{"compound": "orthorhombic BKNa2O3", "space_group": "Pmmn", "method": "GGA-PBE", "V/N [Å³/atom]": 13.9, "measured": "volume 13.45 Å³/atom (diffraction)"}
{"compound": "osbornite (titanium(III) nitride)", "method": "GFN1-xTB (tight binding)", "V/N [Å³/atom]": 9.2, "measured": "volume 9.51 Å³/atom (diffraction)"}
{"compound": "delafossite CuLaO2", "space_group": "R-3m", "method": "PET-OMAD-S (machine-learned potential)", "V/N [Å³/atom]": 18.0, "measured": "volume 18.10 Å³/atom (diffraction)"}
{"compound": "monoclinic iodic anhydride", "space_group": "P21/c", "system": "ε_biax = +3% in the (010) plane", "method": "GGA-PBEsol", "V/N [Å³/atom]": 15.7}
{"compound": "rhombohedral Bi2Sn", "space_group": "R-3m", "method": "r²SCAN", "V/N [Å³/atom]": 38.8}
{"compound": "cubic Fe2GeIr", "space_group": "F-43m", "method": "r²SCAN", "V/N [Å³/atom]": 12.9}
{"compound": "cubic cobalt(IV) oxide", "space_group": "Pa-3", "method": "r2SCAN+U", "V/N [Å³/atom]": 8.0, "measured": "CoO2 (Cm): volume 10.12 Å³/atom (diffraction)"}
{"compound": "monoclinic LaMgO6SrTa", "space_group": "C2/m", "method": "r²SCAN", "V/N [Å³/atom]": 12.7}
{"compound": "KTaSe3", "space_group": "Pm-3m", "method": "GGA-PBE", "V/N [Å³/atom]": 26.9}
{"compound": "triclinic Fe2Mo3NaO12", "space_group": "P-1", "method": "r2SCAN+U", "V/N [Å³/atom]": 14.4, "measured": "volume 14.33 Å³/atom (293 K, diffraction)"}
{"compound": "orthorhombic ScSi3Zr", "space_group": "Pmmn", "method": "r²SCAN", "V/N [Å³/atom]": 17.3}
{"compound": "tetragonal Co2NbSb2Sc", "space_group": "I-42d", "method": "GGA-PBE", "V/N [Å³/atom]": 18.1}
{"compound": "hexagonal K5Na", "space_group": "P63/mmc", "method": "r²SCAN", "V/N [Å³/atom]": 71.7}
{"compound": "hexagonal tantalum diboride", "method": "SCAN", "V/N [Å³/atom]": 9.0, "measured": "volume 8.81 Å³/atom (diffraction)"}
{"compound": "orthorhombic trilead tetraoxide", "space_group": "Pbam", "method": "r2SCAN+rVV10", "V/N [Å³/atom]": 16.5, "measured": "Pb3O4 (P42/mbc): volume 18.20 Å³/atom (293 K, diffraction)"}
{"compound": "Li6Ge2O7", "space_group": "P-1", "method": "r²SCAN", "V/N [Å³/atom]": 8.7}
{"compound": "antifluorite dimagnesium stannide", "space_group": "Fm-3m", "system": "at 1 GPa", "method": "GGA-PBEsol", "V/N [Å³/atom]": 25.0, "measured": "Mg2Sn (Fm-3m) at ambient pressure: volume 25.73 Å³/atom (diffraction)"}
{"compound": "rhombohedral rubidium germanium triiodide", "space_group": "R3c", "method": "r2SCAN+rVV10", "V/N [Å³/atom]": 40.8, "measured": "RbGeI3 (Pm-3m): volume 43.07 Å³/atom (diffraction)"}
{"compound": "face-centered cubic aluminium", "system": "at 10 GPa", "method": "GGA-PBE", "V/N [Å³/atom]": 14.9, "measured": "Al (Fm-3m) at ambient pressure: volume 16.60 Å³/atom (diffraction)"}
{"compound": "orthorhombic Br2Pd2PtSe2", "space_group": "Immm", "method": "r2SCAN+rVV10", "V/N [Å³/atom]": 23.6}
{"compound": "tetragonal Br4CoCu2", "space_group": "I-42m", "method": "r2SCAN+U+rVV10", "V/N [Å³/atom]": 24.4}
{"compound": "tetragonal TaW", "space_group": "P4/nmm", "method": "PET-OMAD-S (machine-learned potential)", "V/N [Å³/atom]": 16.6}
{"compound": "cubic dirubidium telluride", "method": "PBEsol+D3(BJ)", "V/N [Å³/atom]": 46.9}
{"compound": "cubic MnPd2Sn", "space_group": "Fm-3m", "method": "r²SCAN", "V/N [Å³/atom]": 16.3, "measured": "volume 16.25 Å³/atom (diffraction)"}